According to DFT-r2SCAN, Li<sub>3</sub>Tl (space group Fm-3m, No. 225) (at 1.5 GPa) has a lowest zone-center optical phonon frequency (negative if imaginary) of 198.2 cm^-1.

At the r2SCAN+rVV10 level, La<sub>4</sub>GeAsS<sub>2</sub> (space group P2/m, No. 10) shows a S 3p projected DOS at the Fermi level (states/eV per S atom) of 0.042.

At the r2SCAN+U level, MnO2 (space group Pbcn) shows a single-crystal elastic constant C44 of 144 GPa, a single-crystal elastic constant C55 of 162 GPa and a single-crystal elastic constant C66 of 197 GPa.

At the HSEsol level, the point defect S<sub>i</sub><sup>0</sup> in Hf<sub>3</sub>ZrS<sub>6</sub>Se<sub>2</sub> (space group Pm, No. 6) (24-atom cell) shows a calculated widest DOS gap near the Fermi level E<sub>F</sub> of 1.387 eV and a calculated HOMO-LUMO gap of 1.387 eV.

At the DFT-r2SCAN level, AcRhTeO<sub>6</sub> (space group P312, No. 149) shows a mean net atomic charge of Rh from Bader analysis of 1.41 e, a mean net atomic charge of Ac from Bader analysis of 2.44 e, a mean net atomic charge of Te from Bader analysis of 3.35 e and a mean net atomic charge of O from Bader analysis of -1.20 e.

At the DFT-r2SCAN level, ScFe<sub>4</sub>Al<sub>8</sub> (space group I4/mmm, No. 139) shows an energy by which the lowest altermagnetic ordering is favored over its best non-AM competitor of -10.9 meV per magnetic atom.

At the r2SCAN and r2SCAN+rVV10 level, Ag<sub>2</sub>Ga<sub>2</sub>Te<sub>3</sub>Se (space group C2, No. 5) shows a static dielectric constant ε<sub>0</sub> of 12.

At the r2SCAN+rVV10 level, the scheelite-type CaWO<sub>4</sub>(001)/Pb(001) interface (remark: this method failed a lab check: a work of adhesion's change between two substrates) shows an interfacial work of separation of 0.300 J/m², a work of adhesion (capped at twice the metal surface energy) of 0.298 J/m² and a contact angle θ of 111 °.

According to r2SCAN+rVV10, the (011) facet of β-germanium diselenide (space group P2<sub>1</sub>/c, No. 14) (top layer 2 Se, then Se, Se, Ge and 2 Ge) has a tensile surface stress τ averaged over in-plane directions of 0.0 N/m.

According to DFT-r2SCAN, the (110) facet of chalcopyrite cadmium silicon phosphide (14.0 Å film) has a surface EA of 4.3 eV.

According to r2SCAN+rVV10, Ruddlesden–Popper Nd<sub>2</sub>Ti<sub>2</sub>O<sub>5</sub>S<sub>2</sub> has a bulk modulus B of 142 GPa.

According to DFT-r2SCAN, hafnium pyrophosphate (space group P2<sub>1</sub>/c, No. 14) has an atomization energy per atom with SOC of 6.15 eV/atom.

In the lab, Sr2MgSi2O7 (P-421m) shows an optical gap of 7.0 eV (roughly, between 10 K and room temperature, from the excitation spectra of Eu²⁺). According to DFT-HSE06, melilite-type strontium magnesium disilicate has a calculated smallest valence-to-conduction band separation at the same k-point of 6.63 eV and a bandgap calculated with spin–orbit coupling (SOC) of 6.33 eV.

At the DFT-HSE06 level, CsMn(SeO<sub>4</sub>)<sub>2</sub> (space group C2/m, No. 12) shows a calculated smallest valence-to-conduction band separation at the same k-point of 2.81 eV.

At the PET-OMat-S (machine-learned potential) level, HfPd<sub>2</sub>Cu (space group I4/mmm, No. 139) (remark: without LO-TO splitting) shows a highest phonon wavenumber at q = 0 (without LO–TO splitting) of 195 cm^-1.

At the DFT-r2SCAN level, Zn<sub>0.47</sub>Ge<sub>0.24</sub>Sn<sub>0.23</sub>In<sub>0.06</sub>O<sub>1.5</sub> glass (remark: a learned potential made the glass) shows a dielectric constant κ (static) of 12.8.

According to DFT-r2SCAN, chromium dissolved at low concentration in LiMg<sub>2</sub>Ga (space group Fm-3m, No. 225) (remark: it replaces Mg; with a chemical potential of 0.0 eV for the replaced atom) has a ΔH<sub>sol</sub> (elemental solute reference) of 0.33 eV.

At the DFT-r2SCAN level, SrIrO4 (space group Cmc21) shows an electron DOS effective mass of 1.8 m0, an electron effective density of states (Nc) at 300 K of 6.1e+19 per cm³, a gap to the next-higher conduction band in the same spin channel of 0.00 eV, an effective mass of a hole (m*<sub>h</sub>) of 2.4 m0, a density-of-states mass m<sub>d</sub>* for holes of 7.1 m0 and a hole effective density of states (Nv) at 300 K of 4.8e+20 per cm³.

At the r2SCAN+rVV10 level, In<sub>5</sub>SnSb<sub>3</sub>Te (space group P1, No. 1) shows a K of 42.5 GPa.

At the DFT-HSE06 level, the (010) surface of MgCdHgTe3 (space group Cm) (9.2 Å film) shows a nearest-neighbor distance averaged over all atoms of 2.768 angstrom, a film thickness measured between the outermost atomic centers of 7.429 angstrom and a shortest interatomic distance of 2.744 angstrom.

According to r2SCAN+rVV10 with HSE06 band edges, P-43m Cu3TaSe4(110) on R-3c LaAlO3(10-14) has a valence-band offset (Cu<sub>3</sub>TaSe<sub>4</sub> minus LaAlO<sub>3</sub>) of 2.02 eV and a conduction-band offset (Cu<sub>3</sub>TaSe<sub>4</sub> minus LaAlO<sub>3</sub>) of -0.83 eV.

At the DFT-r2SCAN level, Cd<sub>3</sub>Hg<sub>3</sub>Se<sub>2</sub>Te<sub>4</sub> (space group Cm, No. 8) shows an average volume per atom of 33 Å^3/atom.

According to DFT-r2SCAN, Tl3Ba3HfIrTa4O18 (space group P-3m1) has a net magnetic moment μ of 0.0 μ_B/atom.

According to DFT-r2SCAN, LiMgPdSn (space group F-43m, No. 216) has an intraband plasma frequency of 6.60 eV, a v<sub>F</sub>,rms of 10.4 ×10⁵ m/s and a figure of merit ρ<sub>0λ</sub> of 12.0 ×10⁻¹⁶ Ω m².